Calculations on 4H-SiC (under biaxial strain of -1.5% in the (10-10) plane) with EDIP (force field) yield a volume of 10.2 Å³ per atom. When unstrained SiC (R3m) is measured, the volume is 10.35 Å³/atom (diffraction).